1. RhRuSb₂ in Pmc2₁, no. 26, element: Sb: r2SCAN+rVV10, harmonic ratio of the lowest phonon gap's upper edge to its lower (1 if there is no gap) by r2SCAN 1, zero-point energy by r2SCAN 29.7 meV per atom, vibrational entropy at 298 K by r2SCAN 134.8 J/(mol K), mean frequency of Sb's vibrations by r2SCAN 156 cm⁻¹, mean force constant of Sb by r2SCAN 193 N/m, root-mean-square displacement of Sb along one axis at 0 K by r2SCAN 0.032 Å
2. BiCdLi in F-43m, no. 216: PET-OMAD, quasi-harmonic to first order, at constant pressure (on a structure that the potential relaxed and DFT didn't) heat capacity at constant pressure at 300 K by a learned potential 73.5 J/(mol K)
3. MgKSb in P4/nmm, no. 129: DFT-PBEsol mean linear thermal expansion coefficient at 300 K 21.87 10⁻⁶/K, mean Grüneisen parameter at 300 K 1.248, heat capacity at constant pressure at 300 K 73.56 J/(mol K), entropy at 298.15 K 118.08 J/(mol K)
4. B2 MgAu in Pm-3m: PET-OMAD-S (machine-learned potential) mean linear thermal expansion coefficient at 300 K 21.19 10⁻⁶/K, mean Grüneisen parameter at 300 K 2.392, heat capacity at constant pressure at 300 K 49.36 J/(mol K), entropy at 298.15 K 80.46 J/(mol K) [expt.: heat capacity = 49.8 J/(mol K) (290 to 373 K, mean over 17-100 C)]
5. reidite (ZrSiO₄): PET-OMAD-S (machine-learned potential) lowest optical phonon at the zone centre (negative if imaginary) 192.9 cm⁻¹, mean linear thermal expansion coefficient at 300 K 4.655 10⁻⁶/K, mean Grüneisen parameter at 300 K 1.139, heat capacity at constant pressure at 300 K 100.98 J/(mol K), entropy at 298.15 K 80.46 J/(mol K) [expt.: ZrSiO4 (zircon, I41/amd): linear thermal expansion coefficient = 4.2 10⁻⁶/K (273 to 1273 K, mean over range), Grüneisen parameter = 1.071 (298 K), heat capacity = 98.4 J/(mol K) (298 K), standard entropy = 84 J/(mol K) (298 K)]
6. rock salt TiC: DFT-PBE mean linear thermal expansion coefficient at 300 K 6.028 10⁻⁶/K, mean Grüneisen parameter at 300 K 1.619, heat capacity at constant pressure at 300 K 34.98 J/(mol K), entropy at 298.15 K 25.36 J/(mol K) [expt.: linear thermal expansion coefficient = 7.4 10⁻⁶/K (fcc), heat capacity = 32.6 J/(mol K) (cubic, ceramic, 293 K), standard entropy = 24.23 J/(mol K) (298 K)]
7. rock salt CaS in Fm-3m, no. 225, P = 3 GPa: DFT-PBE mean linear thermal expansion coefficient at 300 K 11.56 10⁻⁶/K, mean Grüneisen parameter at 300 K 1.403, heat capacity at constant pressure at 300 K 46.40 J/(mol K), entropy at 298.15 K 54.52 J/(mol K) [expt.: CaS (Fm-3m) at ambient pressure: linear thermal expansion coefficient = 14.7 10⁻⁶/K (273 to 1123 K), heat capacity = 47.4 J/(mol K) (300 K), standard entropy = 13.5 cal/(mol K) (crystalline solid, 298.15 K, low-temperature calorimetry)]
8. LaCrTeO6 in P-31c: a learned potential, quasi-harmonic to first order, at constant pressure, on a structure that the potential relaxed and DFT didn't heat capacity at constant pressure at 300 K by a learned potential 164.7 J/(mol K)
9. 4H diamond (C): PET-OMAD-S (machine-learned potential) lowest optical phonon at the zone centre (negative if imaginary) 377.7 cm⁻¹, mean linear thermal expansion coefficient at 300 K 1.170 10⁻⁶/K, thermal expansion coefficient across the c axis at 300 K 1.143 10⁻⁶/K, thermal expansion coefficient along the c axis at 300 K 1.224 10⁻⁶/K, mean Grüneisen parameter at 300 K 0.771, heat capacity at constant pressure at 300 K 6.584 J/(mol K) [expt.: C (Fd-3m): linear thermal expansion coefficient = 1 10⁻⁶/K (293 K, selected literature value); C (diamond): heat capacity = 6.1 J/(mol K) (300 K, given as Cv); C (diamond, Fd-3m): Grüneisen parameter = 1.1 (298 K, from expansion); C (graphite, P63/mmc): linear thermal expansion coefficient = 1 10⁻⁶/K (in the basal plane, mean coefficient), linear thermal expansion coefficient = 28.3 10⁻⁶/K (along c, 273 to 1073 K, approximately constant over range)]
10. InLaLi₂ in Fm-3m, no. 225: PBEsol, quasi-harmonic to first order, at constant pressure, with the electrons' part, if any heat capacity at constant pressure at 300 K by PBEsol 94.4 J/(mol K)
11. zinc blende InAs: DFT-PBEsol mean linear thermal expansion coefficient at 300 K 5.090 10⁻⁶/K, mean Grüneisen parameter at 300 K 0.607, heat capacity at constant pressure at 300 K 47.70 J/(mol K), entropy at 298.15 K 78.32 J/(mol K) [expt.: linear thermal expansion coefficient = 5.2 10⁻⁶/K, Grüneisen parameter = 0.57 (high-temperature value, thermal expansion), heat capacity = 47.78 J/(mol K) (cubic), standard entropy = 75.7 J/(mol K) (single crystal, 298 K)]
12. Bi₃CuTi₃Li₂ in P6₃/mcm, no. 193: PBEsol, quasi-harmonic to first order, at constant pressure, with the electrons' part, if any heat capacity at constant pressure at 300 K by PBEsol 219.6 J/(mol K)
13. LiGe in P4/mmm, no. 123: r2SCAN, harmonic ratio of the lowest phonon gap's upper edge to its lower (1 if there is no gap) by r2SCAN 1.21, zero-point energy by r2SCAN 39.4 meV per atom, vibrational entropy at 298 K by r2SCAN 58.4 J/(mol K), harmonic heat capacity at 298 K by r2SCAN 45.0 J/(mol K)
14. HgZnY₂ in Fm-3m, no. 225: PET-OMAD-S (machine-learned potential) mean linear thermal expansion coefficient at 300 K 14.11 10⁻⁶/K, mean Grüneisen parameter at 300 K 1.593, heat capacity at constant pressure at 300 K 99.68 J/(mol K), entropy at 298.15 K 184.08 J/(mol K)
15. AlB2-type YB2 in P6/mmm, at 8 GPa: PET-OMAD-S (machine-learned potential) lowest optical phonon at the zone centre (negative if imaginary) 359.2 cm⁻¹, mean linear thermal expansion coefficient at 300 K 5.879 10⁻⁶/K, thermal expansion coefficient across the c axis at 300 K 3.992 10⁻⁶/K, thermal expansion coefficient along the c axis at 300 K 9.654 10⁻⁶/K, mean Grüneisen parameter at 300 K 1.228, heat capacity at constant pressure at 300 K 52.65 J/(mol K) [expt.: YB2 (P6/mmm) at ambient pressure: linear thermal expansion coefficient = 9.4 10⁻⁶/K (in the basal plane, 300 to 900 K), linear thermal expansion coefficient = 8.5 10⁻⁶/K (along c, 300 to 900 K)]
16. W₂ThTbC₃ in Cm, no. 8: PET-OMat, quasi-harmonic to first order, at constant pressure, on a structure that the potential relaxed and DFT didn't heat capacity at constant pressure at 300 K by a learned potential 142.8 J/(mol K)